{"formula": "K2NpF6 (β1, P-62m, Z = 1)", "source": "experimental", "unit cell volume": "139 Å³, or 15.45 Å³ per atom"}
{"formula": "KFeC6N3O3 (R-3, hexagonal axes, 84 atoms per cell, 293 K, diffraction)", "source": "experimental", "unit cell volume": "1553 Å³, or 18.49 Å³ per atom"}
{"formula": "YCo2 (Fd-3m, 24 atoms per cell, powder XRD)", "source": "experimental", "unit cell volume": "372.8 Å³, or 15.53 Å³ per atom"}
{"formula": "Ti2SnC (P63/mmc, 8 atoms per cell)", "source": "experimental", "unit cell volume": "118.3 Å³, or 14.79 Å³ per atom"}
{"formula": "YCo5 (P6/mmm, 6 atoms per cell)", "source": "experimental", "unit cell volume": "83.97 Å³, or 13.99 Å³ per atom"}
{"formula": "Ni2P (Fe2P type, P-62m, Z = 3, 915 degrees noted beside entry)", "source": "experimental", "unit cell volume": "100.8 Å³, or 11.20 Å³ per atom"}
{"formula": "CH2O (P32, 72 atoms per cell, 293 K, diffraction)", "source": "experimental", "unit cell volume": "568 Å³, or 7.89 Å³ per atom"}
{"formula": "NiIn (δ, B2, Pm-3m, 2 atoms per cell, phase stable above 760 C)", "source": "experimental", "unit cell volume": "28.65 Å³, or 14.33 Å³ per atom"}
{"formula": "BaGe6 (Cmcm, Z = 4, 293 K, powder X-ray diffraction)", "source": "experimental", "unit cell volume": "636.5 Å³, or 22.73 Å³ per atom"}
{"formula": "DyMn2Ge2 (I4/mmm, Z = 2, polycrystal, 300 K, powder X-ray diffraction)", "source": "experimental", "unit cell volume": "173 Å³, or 17.30 Å³ per atom"}
{"formula": "LiIO3 (Pna21, 20 atoms per cell, diffraction)", "source": "experimental", "unit cell volume": "291.3 Å³, or 14.56 Å³ per atom"}
{"formula": "Pb2CuCl2(OH)4 (diaboleite, P4mm, 13 atoms per cell, X-ray powder diffraction)", "source": "experimental", "unit cell volume": "189.3 Å³, or 14.56 Å³ per atom"}
{"formula": "As4Se3 (Pnma, Z = 4)", "source": "experimental", "unit cell volume": "789.4 Å³, or 28.19 Å³ per atom"}
{"formula": "C4H2BrO (C2/c, 64 atoms per cell, 200 K, diffraction)", "source": "experimental", "unit cell volume": "850.9 Å³, or 13.29 Å³ per atom"}
{"formula": "C2H5O4N6 (C2/c, 136 atoms per cell, 296 K, diffraction)", "source": "experimental", "unit cell volume": "1397 Å³, or 10.27 Å³ per atom"}
{"formula": "C4H5O2NS2 (P212121, 56 atoms per cell, 296 K, diffraction)", "source": "experimental", "unit cell volume": "634.2 Å³, or 11.33 Å³ per atom"}
{"formula": "Na3MgC2BrO6 (Fd-3m, 208 atoms per cell, diffraction)", "source": "experimental", "unit cell volume": "2845 Å³, or 13.68 Å³ per atom"}
{"formula": "Ga2O3 (α, R-3c, hexagonal axes, 30 atoms per cell)", "source": "experimental", "unit cell volume": "288.4 Å³, or 9.61 Å³ per atom"}
{"formula": "Fe2MoP12 (Pbcn, 60 atoms per cell, diffraction)", "source": "experimental", "unit cell volume": "863.5 Å³, or 14.39 Å³ per atom"}
{"formula": "C3H2N3 (P21/c, Z = 8, 100 K, diffraction)", "source": "experimental", "unit cell volume": "712.9 Å³, or 11.14 Å³ per atom"}
{"formula": "VH10SO10 (Pmn21, 44 atoms per cell, diffraction)", "source": "experimental", "unit cell volume": "417.9 Å³, or 9.50 Å³ per atom"}
{"formula": "Nb2PC (P63/mmc, Z = 2, powder)", "source": "experimental", "unit cell volume": "107.1 Å³, or 13.39 Å³ per atom"}
{"formula": "C4H3BrO2 (P21/c, 40 atoms per cell, 173 K, diffraction)", "source": "experimental", "unit cell volume": "475.7 Å³, or 11.89 Å³ per atom"}
{"formula": "K3FeC6N6 (P21/c, Z = 2, diffraction)", "source": "experimental", "unit cell volume": "586.7 Å³, or 18.33 Å³ per atom"}
{"formula": "SrOs4As12 (filled skutterudite, Im-3, 34 atoms per cell)", "source": "experimental", "unit cell volume": "627.4 Å³, or 18.45 Å³ per atom"}
{"formula": "Ba3Er2P4S16 (Pbcn, 100 atoms per cell, 293 K, diffraction)", "source": "experimental", "unit cell volume": "2456 Å³, or 24.56 Å³ per atom"}
{"formula": "ZrO2 (tetragonal, P42/nmc, 6 atoms per cell, 298 K, in oxidized Zr(Cr0.4Fe0.6)2 powder, XRD Rietveld)", "source": "experimental", "unit cell volume": "67.09 Å³, or 11.18 Å³ per atom"}
{"formula": "TlSc3C (cubic antiperovskite, Pm-3m, 5 atoms per cell)", "source": "experimental", "unit cell volume": "92.16 Å³, or 18.43 Å³ per atom"}
{"formula": "HgTe (zincblende, F-43m, Z = 4, 300 K)", "source": "experimental", "unit cell volume": "268.7 Å³, or 33.59 Å³ per atom"}
{"formula": "FePO4 (Cmcm, 24 atoms per cell, neutron powder diffraction)", "source": "experimental", "unit cell volume": "257.5 Å³, or 10.73 Å³ per atom"}
{"formula": "HoCo4B4 (P42/nmc, Z = 2, 298 K)", "source": "experimental", "unit cell volume": "176.5 Å³, or 9.80 Å³ per atom"}
{"formula": "CdH12C4S4N6O2 (P-1, Z = 1, 293 K, diffraction)", "source": "experimental", "unit cell volume": "355.7 Å³, or 12.27 Å³ per atom"}